## YP3O9 (P21/m, Z = 4, diffraction)
Measured results
volume of the conventional unit cell: 744.9 Å³, or 14.33 Å³ per atom

## KCuO2 (Cmcm, 16 atoms per cell, diffraction)
Measured results
volume of the conventional unit cell: 277.3 Å³, or 17.33 Å³ per atom

## CsTbSiS4 (P212121, Z = 4, diffraction)
Measured results
volume of the conventional unit cell: 750.5 Å³, or 26.80 Å³ per atom

## LiMn2O4 (spinel, Fd-3m, 56 atoms per cell, 298 K)
Measured results
volume of the conventional unit cell: 560.7 Å³, or 10.01 Å³ per atom

## Na2S4 (tetragonal, I-42d, Z = 8)
Measured results
volume of the conventional unit cell: 1085 Å³, or 22.61 Å³ per atom

## AgEuMo2O8 (alloy, I-4, 24 atoms per cell, powder XRD)
Measured results
volume of the conventional unit cell: 319.6 Å³, or 13.32 Å³ per atom

## Ba2YOsO6 (Fm-3m, Z = 4, 295 K, synchrotron powder X-ray diffraction)
Measured results
volume of the conventional unit cell: 582.5 Å³, or 14.56 Å³ per atom

## DySi2Rh3 (P6/mmm, Z = 1, diffraction)
Measured results
volume of the conventional unit cell: 92.29 Å³, or 15.38 Å³ per atom

## VS (B8, P63/mmc, Z = 2)
Measured results
volume of the conventional unit cell: 56.33 Å³, or 14.08 Å³ per atom

## Cs2NbF6 (P-3m1, 9 atoms per cell, 293 K, diffraction)
Measured results
volume of the conventional unit cell: 175.5 Å³, or 19.50 Å³ per atom

## Fe2O3 (hematite (alpha, corundum structure), R-3c, hexagonal axes, Z = 6)
Measured results
volume of the conventional unit cell: 302 Å³, or 10.07 Å³ per atom

## MgIn2Se4 (R3m, hexagonal axes, 21 atoms per cell)
Measured results
volume of the conventional unit cell: 558.4 Å³, or 26.59 Å³ per atom

## PuBi (Fm-3m, Z = 4, X-ray diffraction)
Measured results
volume of the conventional unit cell: 255.8 Å³, or 31.98 Å³ per atom

## YbSnAu (Imm2, Z = 12, diffraction)
Measured results
volume of the conventional unit cell: 836.4 Å³, or 23.23 Å³ per atom

## Sc6Te2Ru (P-62m, Z = 1, polycrystal, 1.5 K, neutron diffraction)
Measured results
volume of the conventional unit cell: 196.3 Å³, or 21.82 Å³ per atom

## Rb2GeF6 (P63mc, Z = 2, Debye-Scherrer X-ray powder diffraction)
Measured results
volume of the conventional unit cell: 294.3 Å³, or 16.35 Å³ per atom